HfNb$_2$Te$_4$Se$_2$ (P3m1)
functional: r2SCAN+rVV10
E$_{hull}$: 79 meV per atom
energy of cohesion: 4.76 eV atom⁻¹
total density of states (TDOS) at E$_F$: 0.23 per eV per atom
unenhanced Sommerfeld coefficient γ: 4.86 mJ/(mol K²)
crystallographic density D$_x$: 6.86 g/cc
ΔH$_f$ (incl. SOC): -0.797 eV atom⁻¹

Hf$_4$AlC$_2$P (P$\bar{6}$m2)
functional: DFT (r2SCAN)
E$_{hull}$: 62 meV per atom
energy of cohesion: 6.94 eV atom⁻¹
total density of states (TDOS) at E$_F$: 0.37 per eV per atom
unenhanced Sommerfeld coefficient γ: 6.96 mJ/(mol K²)
crystallographic density D$_x$: 10.4 g/cc
ΔH$_f$ (incl. SOC): -0.984 eV atom⁻¹

SrCa3Se4 (Cmmm)
functional: r2SCAN+rVV10
S$_{vib}$ at 50 K: 27.2 J/(mol K)
S$_{vib}$ at 100 K: 99.2 J/(mol K)
S$_{vib}$ at 200 K: 212.8 J/(mol K)
S$_{vib}$ at 298 K: 287.2 J/(mol K)
S$_{vib}$ at 600 K: 423.2 J/(mol K)
S$_{vib}$ at 1000 K: 524.8 J/(mol K)

lanthanum diantimonide (LaSb$_2$) (P2$_1$/c)
functional: r2SCAN+rVV10
E$_{hull}$: 0.0 meV per atom
energy of cohesion: 4.32 eV atom⁻¹
total density of states (TDOS) at E$_F$: 0.03 per eV per atom
unenhanced Sommerfeld coefficient γ: 0.21 mJ/(mol K²)
crystallographic density D$_x$: 6.87 g/cc
ΔH$_f$ (incl. SOC): -1.047 eV atom⁻¹
lab value: LaSb2 (Cmce): formation enthalpy = -276 kJ/mol (300 K, direct-reaction isoperibol calorimetry)

Ti2Si (P-62m)
functional: PBEsol+DMFT
Sommerfeld coefficient γ: 3.972 mJ/(mol K²)

PmPd$_4$Hg (F$\bar{4}$3m)
functional: first-order quasi-harmonic phonons in HSE06 (with r2SCAN's k-mesh correction)
coefficient of linear thermal expansion α$_L$ at room temperature, averaged over directions (HSE06 hybrid functional): 16.1 10⁻⁶/K
HSE06 average coefficient of linear thermal expansion between 300 and 1000 K: 16.4 10⁻⁶/K
Grüneisen γ (300 K, HSE06): 2.70
isochoric temperature derivative of pressure at room temperature from the HSE06 hybrid functional: 5.96 MPa/K
HSE06 bulk modulus (Reuss average) at room temperature: 116.8 GPa
isobaric molar heat capacity at room temperature using the HSE06 hybrid functional: 151.8 J/(mol K)

dimanganese phosphide (Mn$_2$P) (P4/nmm)
functional: PBEsol+DMFT
remark: not the ground state
Sommerfeld coefficient γ: 47.76 mJ/(mol K²)
lab value: Mn2P (P-62m): Sommerfeld coefficient = 23.7 mJ/(mol K²) (by adiabatic calorimetry)

Nb$_5$W$_4$Mn (P4/mmm)
functional: DFT (r2SCAN)
E$_{hull}$: 50 meV per atom
energy of cohesion: 6.73 eV atom⁻¹
total density of states (TDOS) at E$_F$: 0.64 per eV per atom
unenhanced Sommerfeld coefficient γ: 15.0 mJ/(mol K²)
crystallographic density D$_x$: 12.58 g/cc
ΔH$_f$ (incl. SOC): 0.007 eV atom⁻¹

AgCrP2S6 (P2/c)
functional: r2SCAN+rVV10
S$_{vib}$ at 50 K: 35 J/(mol K)
S$_{vib}$ at 100 K: 92 J/(mol K)
S$_{vib}$ at 200 K: 195 J/(mol K)
S$_{vib}$ at 298 K: 275 J/(mol K)
S$_{vib}$ at 600 K: 434 J/(mol K)
S$_{vib}$ at 1000 K: 557 J/(mol K)

HfCoIn$_5$ (P4/mmm)
functional: DFT (r2SCAN)
energy of cohesion: 3.37 eV atom⁻¹
total density of states (TDOS) at E$_F$: 0.40 per eV per atom
unenhanced Sommerfeld coefficient γ: 6.58 mJ/(mol K²)
crystallographic density D$_x$: 9.31 g/cc
ΔH$_f$ (incl. SOC): -0.074 eV atom⁻¹

amorphous Ni$_{56}$B$_{23}$Mo$_{21}$
functional: DFT (r2SCAN)
remark: a learned potential made the glass
vibrational entropy at room temperature: 3.05 k_B per atom
ZPE: 49.4 meV per atom

orthorhombic antiperovskite Ba$_3$SiO
functional: r2SCAN, quasi-harmonic to first order, at constant pressure, with the electrons' part, if any
constant-pressure heat capacity C$_p$ at room temperature computed with the r2SCAN functional: 122.0 J/(mol K)

Zn$_5$Ga (P$\bar{6}$2m)
functional: DFT (r2SCAN)
E$_{hull}$: 51 meV per atom
energy of cohesion: 1.65 eV atom⁻¹
total density of states (TDOS) at E$_F$: 0.23 per eV per atom
unenhanced Sommerfeld coefficient γ: 3.24 mJ/(mol K²)
crystallographic density D$_x$: 7.15 g/cc

IrPtZn2 (P4/mmm)
functional: DFT (r2SCAN)
E$_{hull}$: 14 meV per atom
energy of cohesion: 4.36 eV atom⁻¹
total density of states (TDOS) at E$_F$: 0.24 per eV per atom
unenhanced Sommerfeld coefficient γ: 2.24 mJ/(mol K²)
crystallographic density D$_x$: 15.62 g/cc
ΔH$_f$ (incl. SOC): -0.394 eV atom⁻¹

Pt$_4$Ag (Immm)
functional: DFT (r2SCAN)
E$_{hull}$: 52 meV per atom
energy of cohesion: 5.10 eV atom⁻¹
total density of states (TDOS) at E$_F$: 1.19 per eV per atom
unenhanced Sommerfeld coefficient γ: 14.05 mJ/(mol K²)
crystallographic density D$_x$: 18.91 g/cc

amorphous Fe67B20W8Zr5
functional: DFT (r2SCAN)
remark: a learned potential made the glass
vibrational entropy at room temperature: 3.10 k_B per atom
ZPE: 47.9 meV per atom

Sr$_2$AgRuO$_6$ (R3)
functional: DFT (r2SCAN)
Cv (T = 50 K): 52 J/(mol K)
Cv (T = 100 K): 111 J/(mol K)
Cv (T = 200 K): 179 J/(mol K)
Cv (T = 298 K): 210 J/(mol K)
Cv (T = 600 K): 238 J/(mol K)
Cv (T = 1000 K): 245 J/(mol K)

Ca$_3$Ni$_2$Ge$_8$ (Cmmm)
functional: DFT (r2SCAN)
E$_{hull}$: 76 meV per atom
energy of cohesion: 3.99 eV atom⁻¹
total density of states (TDOS) at E$_F$: 0.31 per eV per atom
unenhanced Sommerfeld coefficient γ: 9.5 mJ/(mol K²)
crystallographic density D$_x$: 5.40 g/cc

TiSi$_4$C$_5$ (I$\bar{4}$m2)
functional: PET-OMAD-S (machine-learned potential)
lowest ω$_{opt}$(Γ) (< 0 if imaginary): 147.4 cm^-1
mean linear expansion coefficient α at room temperature: 1.818 10⁻⁶/K
overall Grueneisen parameter (T = 300 K): 0.480
constant-pressure heat capacity at room temperature: 148.8 J/(mol K)
S at 298.15 K: 112.1 J/(mol K)

HfZrZn$_2$ (P4/mmm)
functional: DFT (r2SCAN)
E$_{hull}$: 15 meV per atom
energy of cohesion: 4.03 eV atom⁻¹
total density of states (TDOS) at E$_F$: 0.18 per eV per atom
unenhanced Sommerfeld coefficient γ: 1.68 mJ/(mol K²)
crystallographic density D$_x$: 9.24 g/cc
ΔH$_f$ (incl. SOC): -0.283 eV atom⁻¹

Ag6PdBr12 (R-3)
functional: r2SCAN+rVV10
E$_{hull}$: 27 meV per atom
energy of cohesion: 2.52 eV atom⁻¹
total density of states (TDOS) at E$_F$: 0.61 per eV per atom
unenhanced Sommerfeld coefficient γ: 27.4 mJ/(mol K²)
crystallographic density D$_x$: 5.71 g/cc

PrCm$_5$N$_6$ (C2/m)
functional: DFT (r2SCAN)
remark: 4f levels left out
E$_{hull}$: 7 meV per atom
total density of states (TDOS) at E$_F$: 0.10 per eV per atom
unenhanced Sommerfeld coefficient γ: 0.28 ×10⁻⁴ k_B/K per atom
crystallographic density D$_x$: 12.43 g/cc
μ$_{net}$ without 4f moments: 34.94 μB per formula unit

NiHfAs$_2$, (001)-oriented film, about 13 Å thick (on the ordered crystal's own axes), with Sb for the outermost As
functional: PBEsol+DMFT
Sommerfeld coefficient γ: 4.464 mJ/(mol K²)

Ti$_2$NbPt (Fm$\bar{3}$m)
functional: PBEsol+DMFT
Sommerfeld coefficient γ: 12.168 mJ/(mol K²)

Ba$_2$Pt$_6$ZnAs (C2/m)
functional: DFT (r2SCAN)
E$_{hull}$: 84 meV per atom
energy of cohesion: 4.95 eV atom⁻¹
total density of states (TDOS) at E$_F$: 0.36 per eV per atom
unenhanced Sommerfeld coefficient γ: 8.6 mJ/(mol K²)
crystallographic density D$_x$: 12.01 g/cc
ΔH$_f$ (incl. SOC): -0.658 eV atom⁻¹

PtCuAu$_6$ (P4/mmm)
functional: DFT (r2SCAN)
E$_{hull}$: 49 meV per atom
energy of cohesion: 3.76 eV atom⁻¹
total density of states (TDOS) at E$_F$: 0.29 per eV per atom
unenhanced Sommerfeld coefficient γ: 5.52 mJ/(mol K²)
crystallographic density D$_x$: 18.06 g/cc
ΔH$_f$ (incl. SOC): -0.001 eV atom⁻¹

TiVMo2N4 (P-6m2)
functional: PBEsol+DMFT
Sommerfeld coefficient γ: 8.584 mJ/(mol K²)

Mo$_2$Al$_2$C (P6$_3$/mmc)
functional: PBEsol+DMFT
Sommerfeld coefficient γ: 5.085 mJ/(mol K²)

SrNiAgSi (R3m)
functional: PBEsol+DMFT
Sommerfeld coefficient γ: 5.444 mJ/(mol K²)

Cu$_6$InO$_8$ (Fm$\bar{3}$m)
functional: DFT (r2SCAN)
E$_{hull}$: 15 meV per atom
energy of cohesion: 4.15 eV atom⁻¹
total density of states (TDOS) at E$_F$: 0.15 per eV per atom
unenhanced Sommerfeld coefficient γ: 5.1 mJ/(mol K²)
crystallographic density D$_x$: 5.42 g/cc

ScPdSn (P$\bar{6}$2m)
functional: DFT (r2SCAN)
E$_{hull}$: 69 meV per atom
energy of cohesion: 4.61 eV atom⁻¹
total density of states (TDOS) at E$_F$: 0.59 per eV per atom
unenhanced Sommerfeld coefficient γ: 4.17 mJ/(mol K²)
crystallographic density D$_x$: 7.54 g/cc
ΔH$_f$ (incl. SOC): -0.808 eV atom⁻¹

Y$_4$ZrAs$_5$ (I4/m)
functional: DFT (r2SCAN)
E$_{hull}$: 16 meV per atom
energy of cohesion: 5.36 eV atom⁻¹
total density of states (TDOS) at E$_F$: 0.21 per eV per atom
unenhanced Sommerfeld coefficient γ: 5.0 mJ/(mol K²)
crystallographic density D$_x$: 5.78 g/cc